Simulation summary

Compound; Space group; System; Theory; Remark; Calculated band gap [eV]; expt.
NiCu2Al; R3m; -; DFT-HSE06; -; 0.00; -
SrCa(CO₃)₂; Pmc2₁; -; DFT-HSE06; -; 6.84; -
RbHoP₂O₇; P2₁/c; -; DFT-HSE06; 4f levels left out; 6.97; -
In₅Se₅Cl; P2₁/m; -; DFT-HSE06; -; 1.40; -
MgMoN2; P63/mmc; +1% uniaxial strain along [11-20]; DFT-HSE06; -; 1.16; -
Ag₂(PF₆)F₂; P-3m1; -; DFT-r2SCAN; -; 0.00; -
MgSb₂SiTe₆; P-1; without spin polarization; r²SCAN+rVV10; -; 0.84; -
SrPbCu2O2Se2; P3m1; -; DFT-HSE06; -; 0.00; -
ZnSb2O6; C2/m; at 10 GPa; DFT-PBEsol; -; 0.64; ZnSb2O6 (P42/mnm) at ambient pressure: band gap 3.35 eV (powder, UV-vis diffuse reflectance)
GaSiSe; R-3m; -; DFT-HSE06; -; 1.56; -
intermetallic Ba₂AgCd₄Al₃; P-4m2; -; DFT-r2SCAN; -; 0.00; -
intermetallic CrFe₂Ir₉; P-3m1; -; DFT-HSE06; -; 0.00; -
KC₂O₂N₇; P2₁/c; -; DFT-r2SCAN; -; 2.30; -
MgRuSi; Fmmm; -; DFT-HSE06; -; 0.00; -
LaRe₄GeSi; Amm2; -; DFT-r2SCAN; -; 0.00; -
intermetallic ZrRhCu₂; I4/mmm; -; DFT-r2SCAN; -; 0.00; -
Au₂CdSiTe₄; I-4; constrained to the Au₂ZnSiTe₄ lattice; DFT-PBEsol; -; 0.00; -
yttrium aluminum telluride Y₄AlTe; Pnma; -; DFT-r2SCAN; -; 0.00; -
LiSb₃O₄Br₂; Amm2; -; MS1; -; 1.86; -
C₁₄H₁₄B₂N₂O₁₂Pt; P-1; -; r²SCAN+rVV10; -; 1.94; -
calcium ruthenium oxide Ca₂RuO₅; P2₁/c; -; DFT-HSE06; -; 1.34; -
Ba2BiNbO6; R-3; -; SCAN; -; 2.42; Ba2BiNbO6 (double perovskite, R-3): band gap 2.8 eV (film, 300 K, UV-vis-NIR absorption)
Y2Pd2Cu3; C2/m; (001) surface, 11.8 Å film; DFT-PBEsol; -; 0.00; -
In₃AsSb₂; Pmm2; -; DFT-PBEsol; -; 0.00; -
WO3; P31m; no spin; DFT-r2SCAN; -; 2.75; WO3 (γ, monoclinic I): band gap 2.6 eV (298 K)
lithium lead fluoride LiPbF₃; R3m; -; MS1; -; 4.61; -
barium copper ruthenium fluoride BaCuRuF₇; Cc; -; DFT-HSE06; -; 2.65; -
rubidium magnesium phosphide RbMgP; P4/nmm; -; DFT-HSE06; -; 2.29; -
ZnSe; Fm-3m; -; HSE06+D3; -; 0.00; ZnSe (F-43m): band gap 2.8 eV (bulk)
MgCdZnSe₂S; C2; -; DD-r²SCANH; -; 3.13; -
C₁₅H₁₉ClN₂OS; P-1; -; DFT-HSE06; -; 3.59; -
SrCo₂AsP; I4mm; -; DFT-HSE06; -; 0.00; -